[HSE06] CaCrO4 (I41/amd), (110) surface, ending in 2 O over CaCr, from the bulk band edges: surface ionization potential = 8.7 eV
[r2SCAN] Ca2Au8Sn (C2/m): ε′(633 nm) = -14, imaginary permittivity ε″ at 633 nm = 16
[r²SCAN+rVV10] C18H38FeN14Ni (P-1): electron occupation of the 2p subshell per nitrogen atom = 3.8, normalized first moment of the occupied N 2p projected density of states about the VBM = -5.22 eV, electron occupation of the 1s subshell per hydrogen atom = 0.6, normalized first moment of the occupied H 1s projected density of states about the VBM = -6.71 eV
[SevenNet-0 (machine-learned potential)] InGa2Al2As5 (I-4m2): C44 = 29.26 GPa, Poisson's ratio from the Hill-averaged bulk and shear moduli = 0.302, H_V (empirical estimate) = 3.868 GPa, polycrystalline longitudinal sound velocity = 4.442 km s⁻¹, aggregate shear-wave velocity V_S = 2.364 km s⁻¹, Debye temperature from elastic constants = 269.9 K
[HSE06] pyrochlore Lu2Mn2O7: largest sphere-integrated Mn moment magnitude = 2.70 Bohr magnetons
[r²SCAN+rVV10] Ca3In3SnBi2 (P-62m): partial DOS of Ca 3d states at E_F per eV and Ca atom = 0.33, partial DOS of In 5s states at E_F per eV and In atom = 0.12, partial DOS of In 5p states at E_F per eV and In atom = 0.45, partial DOS of Sn 5s states at E_F per eV and Sn atom = 0.18, partial DOS of Sn 5p states at E_F per eV and Sn atom = 0.15, partial DOS of Bi 6s states at E_F per eV and Bi atom = 0.050
[r²SCAN+U] Mn2FeF6 (P42/mnm), at 300 K: median MFP of heat-carrying phonons = 14 nm, median speed of heat-carrying phonons = 2.7 km s⁻¹, median relaxation time τ of the heat carriers = 3.9 ps
[r²SCAN+rVV10] BaYTe2F (P4/mmm), 300 K: v_median of heat carriers along the axis of largest κ = 6.4 km s⁻¹, median phonon lifetime (heat-carrying modes, κ_max direction) = 2.2 ps
[r2SCAN] CrGe2 (I4/mmm), at the lattice parameters of CrSi2: lowest zone-center optical phonon frequency (negative if imaginary) = 256.2 cm⁻¹
[r²SCAN+rVV10] ScMgAl2 (P42/mmc): magnetic moment = 0.0 μ_B/atom
[HSE06] Ce3Au3Bi4 (I-43d): computed smallest valence-to-conduction band separation at the same k-point = 0.83 eV
[r²SCAN+rVV10] Y2PdTe (R3m): Drude plasma energy ħΩ_p = 2.32 eV, r.m.s. Fermi speed = 4.28 ×10⁵ m/s, electrical resistivity times electron MFP = 41.2 ×10⁻¹⁶ Ω m², minimum plasma frequency = 2.18 eV, maximum plasma frequency = 2.39 eV, electrical resistivity times electron mean free path (ρ·λ) for transport along the best axis = 37.9 ×10⁻¹⁶ Ω m²
[r²SCAN+rVV10] NiPTe (Pbcn): electric field gradient V_zz at Ni = -9.35 ×10²¹ V/m², EFG asymmetry (Ni) = 0.03, Ni quadrupolar coupling magnitude = 36.6 MHz, highest nuclear quadrupole resonance frequency of nickel = 18.3 MHz, electric field gradient V_zz at P = -7.37 ×10²¹ V/m², EFG asymmetry (P) = 0.95
[PBEsol] BaSb2O6 (P4/mmm), +2% biaxial strain in the (001) plane: volume = 15 Å³ per atom; vs experiment: unstrained BaSb2O6 (P-31m): volume = 15.59 Å³/atom (294 K, diffraction)
[r²SCAN+U shifted to the HSE06 gap] CeTiO3Cl (C2/m): long-wavelength index of refraction = 1.99, high-frequency relative permittivity = 3.95, real part of the complex refractive index at 589 nm = 2.04, Δn(λ → ∞) = 0.052, birefringence value (Δn) at λ = 589 nm = 0.067, optical absorption edge at 1 μm⁻¹ (direct transitions only) = 2.67 eV
[r2SCAN] CsHP2O6 (P-1): hole eff. mass (5° from c) = 19 m0
[r2SCAN] BiScS2 (R-3m): Drude plasma energy ħΩ_p = 4.40 eV, r.m.s. Fermi speed = 11.4 ×10⁵ m/s, electrical resistivity times electron MFP = 29.1 ×10⁻¹⁶ Ω m², minimum plasma frequency = 0.63 eV, maximum plasma frequency = 5.37 eV, electrical resistivity times electron mean free path (ρ·λ) for transport along the best axis = 19.5 ×10⁻¹⁶ Ω m²
[r²SCAN + spin-orbit coupling] LaMg2Ni9 (R-3m): magnetic anisotropy constant K = -0.035 MJ/m³, magnetocrystalline anisotropy energy = -0.0039 meV per magnetic atom, spin magnetization = 0.23 T
[r²SCAN+rVV10] Rb4CeSc3Te8 (R-3m): μ_0M_s = 0.021 T
[PBEsol] TiNbMoCo (F-43m): unit-cell edge length a = 6.143 angstrom
[r2SCAN] Ba3OsO7 (P4/mbm): energy separation ΔE to the next valence band = 0.00 eV
[r2SCAN] BaAsSe2 (C2): Kurtz–Perry effective second-harmonic generation coefficient d_KP = 32.1 pm/V, maximum SHG coefficient d for parallel pump and harmonic polarizations = 57.4 pm/V, Miller δ = 0.146 pm/V
[r2SCAN] Y3FeGa3Sn2 (P-62m): minimum Fe–Ga interatomic distance = 2.65 angstrom, minimum Y–Fe interatomic distance = 2.79 angstrom, minimum Ga–Sn interatomic distance = 2.94 angstrom
[r²SCAN and r²SCAN+rVV10] ZnIn2TeSe3 (P1) (remark: signs depend on the cell's orientation): Pockels tensor component r53 = -0.25 pm/V, Pockels tensor component r62 = 0.24 pm/V, Pockels tensor component r21 = 0.20 pm/V, Pockels tensor component r12 = -0.15 pm/V, Pockels tensor component r61 = -0.05 pm/V, Pockels tensor component r42 = -0.04 pm/V